Computed values

## YbPtInGa in Pnma, orthorhombic
DFT-r2SCAN results
bulk modulus: 81 GPa

## LiAgSnBr₄ in Imma, orthorhombic
r2SCAN+rVV10 results
mean Bader basin volume (Li): 4.0 Å³
mean Bader basin volume (Ag): 20.2 Å³
mean Bader basin volume (Sn): 23.0 Å³
mean Bader basin volume (Br): 38.1 Å³

## CdAl in P3̄m1, trigonal
r2SCAN+rVV10 results
elongation of the equilibrium shape: 1
flatness of the equilibrium shape: 1.64
share of the equilibrium shape on its main form of face: 39 %
mean surface energy of the equilibrium shape: 0.70 J/m²
formation energy of a 5 nm particle: 0.154 eV per atom
sphericity of the equilibrium shape: 0.87

## rhombohedral ZnCO₃(101̄4)/TiO₂(100) [P4₂/mnm]
r2SCAN+rVV10 results
work of separation: 0.720 J/m²
shortest distance across: 1.99 Å
interface dipole: -0.283 eV

## SrAg₂NpBr₈ in P1̄, triclinic
r2SCAN+U results
mean Bader charge (Ag): 0.51 e
mean Bader charge (Sr): 1.61 e
mean Bader charge (Np): 2.17 e
mean Bader charge (Br): -0.60 e

## La₂Ni₃AuSb₄ in P4̄m2, tetragonal
DFT-r2SCAN results
volume: 21 Å³/atom

## LaIrGe in P6₃/mmc, hexagonal
DFT-r2SCAN results
electrons per atom (filled shells, Ge 4s): 1.4
band centre from the Fermi level (filled shells, Ge 4s): -9.12 eV
electrons per atom (filled shells, Ge 4p): 2.8
band centre from the Fermi level (filled shells, Ge 4p): -3.19 eV

## TaPt₂Ni in I4/mmm, tetragonal
BEEF-vdW results
density of states within about 0.2 eV of the Fermi level: 0.441 states/eV per atom
mean Fermi velocity: 4.584 10⁵ m/s

## Cd₄Zn₂Se₅Te in P3m1, trigonal
DFT-PBEsol results
elastic constant C44: 14.26 GPa
Poisson's ratio (Hill average): 0.357
longitudinal speed of sound in a polycrystal: 3.616 km/s
transverse speed of sound in a polycrystal: 1.703 km/s
elastic Debye temperature: 190.0 K

## TaVMo₈Si₆ in C2, monoclinic, neutral vacancy on the Si sublattice (v_Si) (next to 8 Mo and 2 Si), supercell of 32 atoms
vdW-DF-cx results
density of states within about 0.4 eV of the Fermi level: 0.668 states/eV per atom

## C8HS in P1, no spin
r2SCAN+rVV10 results
energy of formation: 0.0 eV/atom

## FrCrV2O7 in P2/c
r2SCAN + spin-orbit coupling results
spin magnetisation: 0.23 T

## CuSnSbS4 in Imma
DFT-r2SCAN results
states at the Fermi level per eV per atom of its element (Cu 3d): 0.16
states at the Fermi level per eV per atom of its element (Sn 5s): 0.11
states at the Fermi level per eV per atom of its element (Sn 5p): 0.009
states at the Fermi level per eV per atom of its element (Sb 5s): 0.19
states at the Fermi level per eV per atom of its element (Sb 5p): 0.011
states at the Fermi level per eV per atom of its element (S 3p): 0.21

## SrGa₂O₄ in Pnma, orthorhombic
DFT-HSE06 results
theoretical smallest direct gap: 4.714 eV

## Rb₃ErY₂S₆ in C2/m, monoclinic
DFT-HSE06 results
remark: 4f levels left out
theoretical least direct gap: 3.66 eV

## C₆H₂₃N₃NiO₇Se in P1̄, triclinic, at the lattice parameters of C₆H₂₃N₃NiO₇S
rVV10+U results
largest spin moment on one atom: 1.750 μB

## CaMgCrO₄F in C2/c, monoclinic
DFT-HSE06 results
sizes of the largest moments within atomic spheres (Cr): 0.78 μB

## SrMn₂Sb₂ in P3̄m1, trigonal
r2SCAN+rVV10 results
mean electron mass: 0.78 m_e

## KAlVCl₆ in P3̄1c, trigonal
r2SCAN+U+rVV10 results
net moment: 0.0 μB/atom

## Pmmn CuTe(001) on Pnma MoO3(100)
r2SCAN+rVV10 with HSE06 band edges results
remark: this method failed a lab check: a barrier's change between two metals on one substrate
electron barrier: 0.32 eV
hole barrier: 2.89 eV

## Bi₂OS₂ in P4/nmm, tetragonal, P at the S position (P_S) (1-fold site), x_P = 12.5%
rVV10 results
lattice constant a: 3.996 Å
lattice constant c: 14.31 Å
mean distance from the doped site to its nearest neighbour: 2.621 Å
change in volume per atom: 0.388 %

## monoclinic LaTaO₄, (001) facet, O-terminated, with La beneath, from the bulk band edges
DFT-r2SCAN results
surface electron affinity: 1.8 eV

## LiTaO₃ in Pnma, orthorhombic, Mg at the Li position (Mg_Li), under the most favorable growth conditions for the defect
r2SCAN with HSE06 band edges results
remark: further charges may be stable
formation energy with Fermi level at valence band top (charge +1): -3.48 eV
formation energy with Fermi level at valence band top (charge 0): 0.75 eV

## Li2ZnSe2 in P-4m2
r2SCAN+rVV10 results
density: 4.04 g/cm³
cohesive energy: 3.19 eV/atom

## CdSiP₂ chalcopyrite, Co at the Cd position (Co_Cd), under the most favorable growth conditions for the defect
r2SCAN with HSE06 band edges results
formation energy with Fermi level at valence band top (charge +3): 2.20 eV
formation energy with Fermi level at valence band top (charge 0): 1.24 eV
formation energy with Fermi level at valence band top (charge -1): 2.57 eV
formation energy with Fermi level at valence band top (charge -2): 5.10 eV

## SrIr₃Si₂ in Imma, orthorhombic
DFT-r2SCAN results
elastic constant (C44): 116 GPa
elastic constant (C55): 91.2 GPa
elastic constant (C66): 89.0 GPa

## C₂H₈Ag₂ClN₅O₃S₂ in P1̄, triclinic
r2SCAN+rVV10 results
energy of formation: -0.4 eV/atom

## C2H2N8O3Pb in C2/c
r2SCAN+rVV10 and r2SCAN results
electron Frohlich coupling: 7.67
hole Frohlich coupling: 11.2
mean longitudinal polar phonon: 22 meV

## DyIrSi₃ in I4mm, tetragonal
DFT-r2SCAN results
states at the Fermi level: 0.25 per eV per atom

## Ta₂V₂CrRh in P2/m, monoclinic
r2SCAN+rVV10 results
density of states within about 0.4 eV of the Fermi level: 0.708 states/eV per atom
energy relative to the Amm2 order: 46.05 meV/atom

## RbInS2 in R-3m
PET-OMat-S (machine-learned potential) results
volume: 26 Å³/atom
lab value: RbInS2 (C2/c): volume 29.33 Å³/atom (diffraction)

## TiPd₃Zn₂ in P4/mmm, tetragonal
PBEsol+DMFT results
largest lasting moment of a d shell in the paramagnet: 0.389 μB
largest instantaneous moment of a d shell: 1.690 μB